DFT results

According to r2SCAN+rVV10 with HSE06 band edges, the Te_Sb defect in AuNa₂Sb [Cmcm, no. 63] (remark: further charges may be stable) has a transition level above valence band (+1/0) of 0.66 eV and a transition level below conduction band (+1/0) of 0.01 eV.

At the r2SCAN+rVV10 level, BaCuLaSe₃ [Pnma, no. 62] shows a rms displacement at 298 K (Cu, a) of 0.116 Å, a rms displacement at 298 K (Cu, b) of 0.145 Å, a rms displacement at 298 K (Cu, c) of 0.126 Å, a rms displacement at 298 K (Se, a) of 0.099 Å, a rms displacement at 298 K (Se, b) of 0.092 Å and a rms displacement at 298 K (Se, c) of 0.100 Å.

At the CAM-B3LYP+SOC level, BaCa₃S₄ [P4/mmm, no. 123] shows a volume of 26 Å³ per atom.

In the lab, O3SrTi (Pm-3m) shows a density of 5.13 g/cm³ (synthetic). According to r2SCAN meta-GGA, O₃SrTi [P4mm, no. 99] has an energy above hull of 0.0 meV/atom, a cohesive energy of 6.45 eV/atom and a density of 5.10 g/cm³.

According to HSE06 hybrid DFT, a F₆SnZr(011) slab [P2/c, no. 13] (outermost layer F, subsurface F and ZrF, from the bulk band edges) has a surface electron affinity of 3.0 eV.

According to r2SCAN+rVV10, Ni4B9N9Br8 [P3m1] has a density of 3.94 g/cm³, an energy above competing phases of 14 meV/atom and a cohesive energy of 5.49 eV/atom.

At the r2SCAN meta-GGA level, Au₂LaSi₂ [I4/mmm, no. 139] shows a field gradient's asymmetry (La) of 0.00 and a field gradient's asymmetry (Si) of 0.00.

According to r2SCAN meta-GGA, Zr2N2Se [Immm] has a theoretical least direct gap of 1.94 eV.

According to a hydrogen-like model (on r2SCAN's band mass), the Naᵢ defect in Ca₂O₃Sr [P3̄m1, no. 164] (remark: a hydrogen-like estimate) has a defect's donor level, below the conduction-band bottom of 0.03 eV and a defect's deepest level, from the nearer band edge of 0.03 eV.

At the r2SCAN meta-GGA level, Au₆NbPd₂ [C2/m, no. 12] shows an interband ε2 (0.5 eV) of 64, an interband ε2 (0.75 eV) of 40, an interband ε2 (1 eV) of 32, an interband ε2 (1.25 eV) of 28, an interband ε2 (1.5 eV) of 29 and an interband ε2 (2 eV) of 35.

At the HSE06 hybrid DFT level, Hf2BTe [R-3m] shows a lowest optical phonon at the zone centre (negative if imaginary) of 113.6 cm⁻¹.

At the HSE06 hybrid DFT level, CsSn2Cl5 [I4/mcm] shows a theoretical band gap of 3.8 eV.

In the lab, unstrained SiV3 (Pm-3n) shows a volume of 13.03 Å³/atom (diffraction). According to rMS-RPBEl, A15 SiV₃ (-0.8% uniaxial strain along [111]) has a volume of 13 Å³ per atom.

According to r2SCAN meta-GGA, Zr2InS [R3m] has an electrons per atom (filled shells, Zr 4d) of 3.2, a band centre from the Fermi level (filled shells, Zr 4d) of -2.74 eV, an electrons per atom (filled shells, In 5s) of 1.2, a band centre from the Fermi level (filled shells, In 5s) of -5.58 eV, an electrons per atom (filled shells, In 5p) of 2.2 and a band centre from the Fermi level (filled shells, In 5p) of -2.39 eV.

According to AM05, Pt₄Ta₃V [I4/mmm, no. 139] (remark: doubtful: it includes the strain energy of another functional's geometry) has an energy of mixing from VPt and TaPt in the P4/mmm structure of 8.005 meV/atom.

According to HSE06 hybrid DFT, AlAs₃In₂ [P2₁, no. 4] has a theoretical widest gap near the Fermi level of 1.212 eV and a theoretical gap between filled and empty levels of 1.212 eV.

At the r2SCAN+rVV10 level, As₂Cd [I4₁22, no. 98] shows a field gradient Vzz (Cd) of 7.65 ×10²¹ V/m², a field gradient's asymmetry (Cd) of 0.19, a field gradient Vzz (As) of -14.5 ×10²¹ V/m², a field gradient's asymmetry (As) of 0.95, a quadrupole coupling size (As) of 109 MHz and a highest NQR line (As) of 62.3 MHz.

According to r2SCAN meta-GGA, C5A3 (Al₆Ca₅O₁₄) has a static dielectric constant of 10.

At the r2SCAN meta-GGA level, CuGa₃Ni₄Y₂ [P4̄m2, no. 115] shows an elastic constant (C11) of 146 GPa, an elastic constant (C12) of 103 GPa, an elastic constant (C13) of 112 GPa, an elastic constant (C33) of 164 GPa, an elastic constant (C44) of 56.2 GPa and an elastic constant (C66) of 43.2 GPa.

According to r2SCAN meta-GGA, Sr3PbHf2O9 [P-3m1] has a median energy of the optical transitions of 8.431 eV.

According to r2SCAN meta-GGA, SrLaNi4Si2 [P-6m2] has a resistivity times mean free path along worst axis of 55.1 ×10⁻¹⁶ Ω m².

According to EV93, Li₃S₄Sb [I4/mmm, no. 139] (at 3 GPa) (remark: doubtful: the average over energy may be far from the value at the Fermi level itself, and can even change the other way) has a density of states within about 0.2 eV of the Fermi level of 0.463 states/eV per atom.

At the r2SCAN meta-GGA level, BiLa₂O₈Sb [C2, no. 5] shows a formation energy of -2.4 eV per atom.

At the r2SCAN+rVV10 level, C12H8O2N4 [C2/m] shows a bulk over shear modulus of 2.44, a longitudinal sound speed of 3.96 km/s, a transverse sound speed of 2.04 km/s, a mean sound speed of 2.28 km/s, a Debye temperature of 323 K and a minimum lattice thermal conductivity of 1.0 W/(m K).